[experimental] CeRuGe (P4/nmm, Z = 2, polycrystal, X-ray powder diffraction): cell volume V = 126.6 Å³, or 21.10 Å³ per atom
[experimental] Gd6Mg23C (Fm-3m, 120 atoms per cell, 298 K, diffraction): cell volume V = 2936 Å³, or 24.47 Å³ per atom
[experimental] KN3 (KHF2 type, tetragonal, I4/mcm, 16 atoms per cell, X-ray diffraction): cell volume V = 262 Å³, or 16.38 Å³ per atom
[experimental] InGaZn4O7 (P63/mmc, 26 atoms per cell, single crystal, single-crystal XRD): cell volume V = 307.5 Å³, or 11.83 Å³ per atom
[experimental] CaSi2 (6R polytype, R-3m, hexagonal axes, 18 atoms per cell, hexagonal setting, powder X-ray diffraction with LaB6 standard): cell volume V = 394.6 Å³, or 21.92 Å³ per atom
[experimental] Ho2Ge2O7 (Er2Ge2O7 type, P41212, Z = 4, X-ray powder diffraction): cell volume V = 573.5 Å³, or 13.03 Å³ per atom
[experimental] LuVO4 (I41/amd, 24 atoms per cell, 295 K, powder XRD): cell volume V = 307.7 Å³, or 12.82 Å³ per atom
[experimental] C6H7O4Br (P21, Z = 2, 173 K, diffraction): cell volume V = 389.1 Å³, or 10.81 Å³ per atom
[experimental] C2H4ONF (P-1, Z = 2, diffraction): cell volume V = 174 Å³, or 9.67 Å³ per atom
[experimental] Zn4B6O13 (I-43m, Z = 2, 160 K, diffraction): cell volume V = 417.3 Å³, or 9.07 Å³ per atom
[experimental] ErInAu (Fe2P type, P-62m, 9 atoms per cell, X-ray powder diffraction): cell volume V = 195.6 Å³, or 21.74 Å³ per atom
[experimental] CaFe2As2 (I4/mmm, 10 atoms per cell): cell volume V = 175.9 Å³, or 17.59 Å³ per atom